Ag1 O3 Se1 in P21/m, #11 by r2SCAN => Curie–Weiss temperature 135 K
Mg1 O4 Se1 in I-4, #82 by HISS => computed bandgap 7.55 eV
Bi1 Rh1 Se1 in P213, #198, Cl-for-Se substitution (ClSe) by r²SCAN with HSE06 band edges (remark: further charges may be stable) => (+/0) level relative to the valence band maximum 0.68 eV, donor ionization energy (+/0) 0.02 eV
Al9 Ga1 Zn2 in P4/mmm, #123 by r2SCAN => 450 nm reflectance 90 %, 550 nm reflectance 88 %, 633 nm reflectance 85 %, 650 nm reflectance 83 %
xenotime-type ScAsO4, Sc on the As site (ScAs), optimal growth conditions for forming the defect by r²SCAN with HSE06 band edges => defect formation energy ΔH_D,q (q = +2, E_F = E_V) 1.79 eV, defect formation energy ΔH_D,q (q = +1, E_F = E_V) 3.37 eV, defect formation energy ΔH_D,q (q = -2, E_F = E_V) 9.49 eV
Al5 Br2 La4 in Cmmm, #65 by r2SCAN => mean ε2 over 800–2500 nm (interband only, no Drude term) 23
Au2 Ba1 Se4 Si1 in I222, #23 by HISS => computed max. energy gap near E_F 1.871 eV, computed E_LUMO − E_HOMO 1.871 eV
magnetoplumbite-type SrAl12O19 by r2SCAN => electric field gradient V_zz at Sr -1.99 ×10²¹ V/m², EFG asymmetry (Sr) 0.00, magnitude of the Sr quadrupole coupling constant 14.7 MHz, maximum strontium nuclear quadrupole resonance (NQR) frequency 2.45 MHz
In4Ni4BiSb3 in P-43m by HSE06 => lowest optical phonon frequency at Γ (imaginary shown as negative) 59.15 1/cm
Ba2 F2 Se1 in Fddd, #70 by r²SCAN+rVV10 => E_above_hull 78 meV per atom, crystal binding energy relative to isolated atoms 5.20 eV atom⁻¹, crystallographic density D_x 5.02 g/cm3
CaSb2O6(10-12)/SrMoO4(001) heterostructure, lattice match 2 by r²SCAN+rVV10 with HSE06 band edges => valence band offset of CaSb2O6 with respect to SrMoO4 0.0967 eV, conduction band offset of CaSb2O6 with respect to SrMoO4 -0.281 eV
GaP0.8125As0.1875/GaP0.4375As0.5625 interface, pseudomorphic on GaAs0.375P0.625(001) by HSE06+SOC => conduction band offset of GaP0.4375As0.5625 with respect to GaP0.8125As0.1875 0.118 eV, valence band offset of GaP0.8125As0.1875 with respect to GaP0.4375As0.5625 -0.213 eV, computed energy gap of GaP0.8125As0.1875 2.026 eV, computed energy gap of GaP0.4375As0.5625 1.930 eV
C2H3O7PU in P21/c, #14 by r²SCAN+rVV10 shifted to the HSE06 gap => lowest photon energy with direct absorption coefficient α_dir ≥ 1 μm⁻¹ 4.40 eV, computed onset–gap separation (E_onset − E_gap) 0.13 eV, lowest photon energy with direct absorption coefficient α_dir ≥ 10 μm⁻¹ 4.99 eV, α at 589 nm (direct transitions only) 0.00 per μm, η_max of an ideal 0.5 μm thick solar cell (direct transitions only) 0.0 %
chalcopyrite BeSiN2 in I-42d, Li on Be's site by r²SCAN with HSE06 band edges (remark: further charges may be stable) => luminescence band width at 300 K for capture of an electron by the defect with charge 0 0.66 eV
TlCrSnBr6 in P312 by r²SCAN+U+rVV10 => valence-band separation E_v1 − E_v2 within the VBM spin channel 0.04 eV
Co1 F6 Mg1 Sr1 (10-10) in P-31c, #163, terminated by Co (out of MgCo) over a half layer of F, a half layer of F, Mg (out of MgCo) and Sr2F4, from the bulk band edges by HSE06 => surface ionisation energy 6.61 eV
MgCoB in P4/nmm, neutral Co vacancy, 24-atom cell, from the pure elements by SevenNet-0 (machine-learned potential) (remark: doubtful: it relaxed to a cell whose proportions differ from the given one's by over 8%) => E_form 1.82 eV
TiP2O7 in P21/c by r2SCAN => E_above_hull 0.0 meV per atom, crystal binding energy relative to isolated atoms 5.83 eV atom⁻¹, crystallographic density D_x 2.85 g/cm3 [lab value: TiP2O7 (cubic, Pa-3): density 3.106 g/cm³ (x-ray data)]
Cu3 In2 O6 Sc1 in C2/m, #12 by r2SCAN => lowest optical phonon frequency at Γ (imaginary shown as negative) 63.69 1/cm
C34H44 in P-1 by PET-OMAD-S+D3(BJ) (machine-learned potential) (remark: doubtful: the cell isn't fully relaxed) => average volume per atom 7.9 A^3/atom [lab value: volume 8.63 Å³/atom (223 K, diffraction)]
film of a-Al2Si2O7 on MoS2 monolayer by r2SCAN (remark: a learned potential made the glass; this method failed its lab check) => mass density of the insulator 2.375 g/cm3, ion-clamped dielectric constant of the insulator 2.264
Zr2Co3NiSi4 in P-4m2 by LDA => magnetic moment 0.00 μB per atom
RbNaPoCl6 in P312 by r²SCAN+SOC => electronic band gap at the r2SCAN+SOC level 2.74 eV
Al11 Zr5 in P4mm, #99 by r2SCAN => average Bader charge of Zr 0.79 e, average Bader charge of Al -0.36 e
Se2 Si1 in P63mc, #186 by LDA => lowest optical phonon frequency at Γ (imaginary shown as negative) 24.97 1/cm
S79Ge21 glass by r2SCAN (remark: a learned potential made the glass) => static relative permittivity ε_r 5.339
C4 Nb1 Sc2 Ta1 in P2/m, #10 by r2SCAN => PDOS(E_F) of scandium 3d orbitals per eV per atom of Sc 0.083, PDOS(E_F) of tantalum 5d orbitals per eV per atom of Ta 0.10, PDOS(E_F) of niobium 4d orbitals per eV per atom of Nb 0.12, PDOS(E_F) of carbon 2p orbitals per eV per atom of C 0.15
Pt5 Ti3 in Ibam, #72 by r2SCAN => minimum titanium–platinum bond distance d_min 2.61 Å
Ge2 Nb1 O6 Ru1 in R3, #146 by r²SCAN+rVV10 => lowest optical phonon frequency at Γ (imaginary shown as negative) -248.8 1/cm
α-Cu2P2O7, neutral O vacancy (VO), Wyckoff position 8f (0.16, 0.35, 0.12), in the O-rich limit by r2SCAN => E_form 4.06 eV
SrCaNI in P-3m1 by LDA (remark: doubtful) => effective mass of electrons 0.25 m₀
Ca3 Fe7 Mn1 O24 Sr5 in Cm, #8 by r²SCAN+U => electric field gradient V_zz at Mn -0.28 ×10²¹ V/m², EFG asymmetry (Mn) 0.64, magnitude of the Mn quadrupole coupling constant 2.23 MHz, maximum manganese nuclear quadrupole resonance (NQR) frequency 0.626 MHz